Compound, Symmetry, Case, measured, Functional, Remark, Result
SrCoIrP2, I-4m2, -, -, r2SCAN meta-GGA, -, interband ε2 (3 eV) 9.4; interband ε2 (5 eV) 6.0
YRuGa, Pnma, -, -, r2SCAN meta-GGA, -, unscreened plasma energy of free electrons 3.20 eV; least unscreened plasma energy over polarisations 2.56 eV; lowest plasmon 16.06 eV; plasmonic quality −ε1/ε2 at 633 nm 0.09; sunlight absorbed by an opaque piece 43 %; daylight through a 10 nm film 25 %
PrNi2Sb2, P4/nmm, -, -, r2SCAN meta-GGA, -, formation energy -0.69 eV/atom
ThSe (100) on NaMgAs (001), -, -, -, r²SCAN+rVV10, -, shortest distance across 2.64 Å; interface dipole 1.51 eV
Th3BSe2, C2/m, -, -, r²SCAN+rVV10, -, states at Fermi level with spin-orbit coupling 0.38 per eV per atom
Y2Pd12BiAs, I4/mmm, -, -, SevenNet-0 (machine-learned potential), -, lowest optical phonon at the zone centre (negative if imaginary) -48.33 cm⁻¹
Al5P3BiSb, R3m, -, -, HISS, -, volume 23.9 Å³/atom
Na6OTe2, Fm-3m, -, -, HSE06 hybrid DFT, -, computed band gap 1.46 eV
Zr15WN16, Cmmm, (1 1 0) surface, -, r2SCAN meta-GGA, perhaps lowered by a distortion, surface energy 1.50 J/m2
Mg6In2Al, P-62m, -, -, r2SCAN meta-GGA, -, quadrupole coupling size (Al) 6.92 MHz; highest NQR line (Al) 2.08 MHz
YTaN2, Pnma, -, -, r2SCAN meta-GGA, -, field gradient Vzz (Y) -3.38 ×10²¹ V/m²; field gradient's asymmetry (Y) 0.27; field gradient Vzz (Ta) 18.4 ×10²¹ V/m²; field gradient's asymmetry (Ta) 0.22; quadrupole coupling size (Ta) 1410 MHz; highest NQR line (Ta) 301 MHz
V2Rh3Pt3, Pm, -, -, r2SCAN meta-GGA, -, elastic constant (C44) 85.8 GPa; elastic constant (C55) 119 GPa; elastic constant (C66) 88.8 GPa; elastic constant (C15) 1.9 GPa; elastic constant (C25) -1.7 GPa; elastic constant (C35) -3.4 GPa
BiCuW2O8, P-1, "F replacing O, site 2i at 0.5 0.73 0.92", -, HSE06 hybrid DFT, further charges may be stable, transition level above valence band (+1/0) 1.42 eV; transition level below conduction band (+1/0) 0.93 eV
Sc2Ni2Si, Immm, -, -, r2SCAN meta-GGA, -, absorption of a small sphere in water (400 to 700 nm) 18 μm²/μm³; absorption of a small sphere in water (700 to 1350 nm) 5.9 μm²/μm³
ZnSb2Te, R3m, -, -, r²SCAN+rVV10, -, nearest neighbours (Zn–Te) 2.60 Å; nearest neighbours (Zn–Sb) 2.70 Å; nearest neighbours (Sb–Sb) 2.89 Å
two-layer pseudowollastonite (CaSiO3), C2/c, electrons, -, r²SCAN + SOC, -, highest power factor over relaxation time (300 K) 2.9 ×10¹⁰ W/(m K² s); highest power factor over relaxation time (600 K) 8.0 ×10¹⁰ W/(m K² s); highest power factor over relaxation time (900 K) 14 ×10¹⁰ W/(m K² s)
BaMnH2Cl8, C2/m, -, -, r²SCAN+U+rVV10 shifted to the HSE06 gap, -, refractive index at long wavelengths 1.97; electronic permittivity 3.90; refractive index at 589 nm 2.19; birefringence at long wavelengths 0.113; birefringence at 589 nm 0.158; onset of direct absorption at 1 per μm 2.09 eV
Cs4RuO5, C2, -, -, r²SCAN shifted to the HSE06 gap, -, computed onset above band gap 0.08 eV; onset of direct absorption at 10 per μm 3.45 eV; direct absorption at 589 nm 0.00 per μm; efficiency of an ideal solar cell 0.5 μm thick by direct absorption 6.3 %
BaMg3Pb2, C2/m, -, -, r2SCAN meta-GGA, -, resistivity times mean free path along worst axis 68.9 ×10⁻¹⁶ Ω m²
Ni2Cu, I4/mmm, -, -, r²SCAN + SOC, -, "orbital moments (spins along c, Ni) 0.044 μB; orbital moments (spins along a, Ni) 0.052 μB"
Y6CoPd2, P21/c, -, -, r2SCAN meta-GGA, -, volume 26.2 Å³/atom
YFe2As2, I4/mmm, -, -, r2SCAN meta-GGA, -, quadrupole coupling size (As) 46.2 MHz; highest NQR line (As) 23.2 MHz
HfNbCN, P3m1, -, -, r2SCAN meta-GGA, -, density of states within about 0.2 eV of the Fermi level 0.281 states/eV per atom
Ta2Nb10RuAu3, Pmmm, -, -, r2SCAN meta-GGA, -, states at the Fermi level per eV per atom of its element (Ta 5d) 1.14; states at the Fermi level per eV per atom of its element (Nb 4d) 1.32; states at the Fermi level per eV per atom of its element (Ru 4d) 0.40; states at the Fermi level per eV per atom of its element (Au 5d) 0.29
CaNiC2, Amm2, -, -, MACE-MPA-0 (machine-learned potential), -, lowest optical phonon at the zone centre (negative if imaginary) 175.9 cm⁻¹
Ca5Al2Sb6, Pbam, "Sn replacing Sb, site 4h at 0.02 0.4 0.5", -, r²SCAN+rVV10 with HSE06 band edges, -, zero phonon line (electron capture at charge 0) 0.35 eV; relaxation energy (electron capture at charge 0) 0.14 eV; mean phonon energy (electron capture at charge 0) 24 meV; lower bound on the Huang Rhys factor (electron capture at charge 0) 5.6; classical barrier to nonradiative capture (electron capture at charge 0) 0.08 eV; emission peak if radiative (electron capture at charge 0) 0.21 eV
YCuSnSe2S, Cmcm, mobile electrons, -, HSE06 + SOC, -, Seebeck coefficient at 600 K (doping 1e+18 per cm³) -706 μV/K; Seebeck coefficient at 600 K (doping 1e+19 per cm³) -508 μV/K; Seebeck coefficient at 600 K (doping 1e+20 per cm³) -311 μV/K; Seebeck coefficient at 600 K (doping 1e+21 per cm³) -125 μV/K
Ba3YInSb4, Pnma, -, -, r2SCAN meta-GGA, -, formation energy -1.11 eV/atom
γ′-trinickel aluminide, Pm-3m, +1% biaxial strain in the (001) plane, "unstrained Ni3Al (cubic Cu3Au type (L1_2), Pm-3m): ordered moment = 0.075 μB (for Ni, magnetisation)", r2SCAN meta-GGA, -, "density of states within about 0.2 eV of the Fermi level 0.591 states/eV per atom; mean Fermi velocity 3.094 10⁵ m/s; spin polarisation near the Fermi level -64.68 %; largest spin moment on one atom 0.340 μB; energy relative to the unstrained cell 1.378 meV/atom; mean in-plane stress, positive in tension 2.156 GPa"
LaCu3, R-3m, -, -, PET-OMat-S (machine-learned potential), -, shear modulus (Hill average) 22.24 GPa; Young's modulus (Hill average) 60.63 GPa; elastic constant C11 129.9 GPa; elastic constant C12 67.25 GPa; elastic constant C13 49.58 GPa; elastic constant C33 90.55 GPa
MgInUCl6, P-31c, -, -, r²SCAN+U shifted to the HSE06 gap, -, refractive index at 589 nm (across c) 1.87; refractive index at 589 nm (along c) 1.85
Ca5Ge5Si2, C2/m, -, -, r2SCAN meta-GGA, -, reflectance (450 nm) 47 %; reflectance (550 nm) 47 %; reflectance (633 nm) 48 %; reflectance (650 nm) 48 %